Calculated properties

DFT (LDA) predicts that KPb$_{2}$C$_{2}$O$_{6}$F (P6$_{3}$/mmc, #194) has an electron band mass of 0.52 m0.

r²SCAN+rVV10 gives CsPu2Br6 (C2/m) a saturation magnetic polarisation J$_{s}$ of 0.34 T.

r²SCAN+rVV10 gives KBeInI$_{4}$ (P2$_{1}$/m, #11) a theoretical lowest direct bandgap including spin-orbit interaction of 3.32 eV.

DFT (r2SCAN) predicts that BaCuAs$_{2}$ (Fmm2, #42) has an average Bader volume of Ba of 27.0 Å3, an average Bader volume of Cu of 13.8 Å3 and an average Bader volume of As of 28.3 Å3.

DFT (r2SCAN) predicts that YRh$_{3}$B$_{2}$ (P6/mmm, #191) has a maximum phonon energy of 84 meV.

DFT (r2SCAN) predicts that CaRh$_{4}$In$_{3}$ (P4/mmm, #123) (remark: metallic, and in good metals electrons carry most of the heat) has a ratio of bulk to shear moduli (K/G) of 2.04, a longitudinal wave velocity of 4.88 km s⁻¹, a shear-wave speed c$_{s}$ of 2.66 km s⁻¹, an average elastic wave velocity v$_{m}$ of 2.97 km s⁻¹, a Debye temperature T$_{D}$ of 343 K and a minimum phonon thermal conductivity of 0.86 W/m-K.

DFT (r2SCAN) predicts that ZrMnAl (Cmcm, #63) has a bulk modulus B of 103 GPa.

DFT (r2SCAN) gives YMg$_{5}$Ir$_{2}$ (Immm, #71) a free-carrier plasma frequency of 4.40 eV, a root mean square (RMS) electron velocity on the Fermi surface of 6.52 ×10⁵ m/s, a ρ$_{0}$ × λ of 17.6 ×10⁻¹⁶ Ω m², a minimum plasma frequency of 4.07 eV, an ω$_{p}$,max of 4.64 eV and a figure of merit ρλ along the optimal transport axis of 15.7 ×10⁻¹⁶ Ω m².

DFT (r2SCAN) predicts that LaAcCuO$_{4}$ (I4mm, #107) has an ab-plane effective electron mass of 1.1 m0.

r²SCAN+rVV10 gives C$_{12}$H$_{18}$Br$_{2}$N$_{2}$O$_{2}$ (P-1, #2) an energy above hull (E$_{hull}$) of 173 meV per atom, an atomisation energy per atom of 4.50 eV atom⁻¹ and a ρ of 1.74 g cm⁻³.

MACE-MPA-0 (machine-learned potential) gives CaTaNbO$_{6}$ (Cm, #8) an E$_{form}$ of -3.1 eV atom⁻¹.

r²SCAN+rVV10 predicts that Zr(SeO$_{3}$)$_{2}$ (P2$_{1}$, #4) has an E$_{form}$ of -1.8 eV atom⁻¹. In the lab, Zr(SeO3)2 (phase not stated) shows a formation enthalpy of -1609.5 kJ/mol, or -1.8535 eV/atom (298.15 K, HF solution calorimetry).

DFT (r2SCAN) predicts that half-Heusler HfNiSn (F-43m) has a vibrational free energy F$_{vib}$ at T = 50 K of 30 meV per atom, a vibrational free energy F$_{vib}$ at T = 100 K of 27 meV per atom, a vibrational free energy F$_{vib}$ at T = 200 K of 8 meV per atom, a vibrational free energy F$_{vib}$ at T = 298 K of -21 meV per atom, a vibrational free energy F$_{vib}$ at T = 600 K of -154 meV per atom and a vibrational free energy F$_{vib}$ at T = 1000 K of -390 meV per atom.

r²SCAN+rVV10 with HSE06 band edges gives V on Mo's site in 2H-MoS2 (P63/mmc) an acceptor ionization energy (0/1-) of 0.09 eV.

DFT (r2SCAN) gives MgAgGa$_{4}$ (F-43m, #216) an ε″ (interband, 3 eV) of 8.8 and an ε″ (interband, 5 eV) of 2.5.

DFT (r2SCAN) predicts that Ba$_{2}$AuAl$_{4}$Ge$_{3}$ (P-4m2, #115) has a N(E$_{F}$) including spin-orbit coupling of 0.24 per eV per atom.

r²SCAN+SOC predicts that a neutral vacancy on the Pd sublattice (next to 6 Au, 2 In and 4 Pd) in Pd$_{6}$Au$_{5}$In (Immm, #71) (vs. pure elements, 36 atoms/cell) (remark: doubtful: it includes the strain energy of another functional's geometry) has an E$_{f}$ of 1.0 eV.

r²SCAN with HSE06 band edges predicts that Ga vacancy in MgGa2SiAs4 (I-42m) (in the growth that favours it most) (remark: further charges may be stable) has a defect formation energy ΔH$_{D}$,q (q = +3, E$_{F}$ = E$_{V}$) of 1.77 eV, a defect formation energy ΔH$_{D}$,q (q = +2, E$_{F}$ = E$_{V}$) of 1.86 eV, a defect formation energy ΔH$_{D}$,q (q = +1, E$_{F}$ = E$_{V}$) of 1.87 eV, a defect formation energy ΔH$_{D}$,q (q = 0, E$_{F}$ = E$_{V}$) of 2.78 eV, a defect formation energy ΔH$_{D}$,q (q = -1, E$_{F}$ = E$_{V}$) of 3.44 eV and a defect formation energy ΔH$_{D}$,q (q = -2, E$_{F}$ = E$_{V}$) of 3.96 eV.

DFT (PBEsol) gives NiSi (P4/mmm, #123) a mean atomic volume of 11 Å3/atom. Experimentally, NiSi (Pnma) has a volume of 12.09 Å³/atom (diffraction).

r²SCAN+U+rVV10 shifted to the HSE06 gap gives InCrSn$_{2}$Cl$_{8}$ (P-1, #2) a long-wavelength refractive index of 2.10, an ε$_{∞}$ of 4.43, a refractive index at a wavelength of 589 nm of 2.20, a birefringence in the long-wavelength limit of 0.117, an optical birefringence at 589 nm of 0.137 and a direct optical absorption onset E$_{onset}$ at 1 μm⁻¹ of 2.85 eV.

hybrid DFT (HSE06) predicts that the P 2p3/2 core level of In4AsP3 (P-43m) has a binding energy relative to the valence band maximum of 127.79 eV.

DFT (r2SCAN) predicts that A15 Zr$_{3}$Au has a vibrational free energy F$_{vib}$ at T = 50 K of 23 meV per atom, a vibrational free energy F$_{vib}$ at T = 100 K of 18 meV per atom, a vibrational free energy F$_{vib}$ at T = 200 K of -5 meV per atom, a vibrational free energy F$_{vib}$ at T = 298 K of -40 meV per atom, a vibrational free energy F$_{vib}$ at T = 600 K of -192 meV per atom and a vibrational free energy F$_{vib}$ at T = 1000 K of -453 meV per atom.

hybrid DFT (HSE06) gives Sc2HfO5 (C2/c) a theoretical band-gap energy of 5.8 eV.

r²SCAN+U gives CdCr2SnO6 (R3) a nearest-neighbour Cr–O distance of 1.97 Å, a nearest-neighbour Sn–O distance of 2.04 Å and a nearest-neighbour Cd–O distance of 2.18 Å.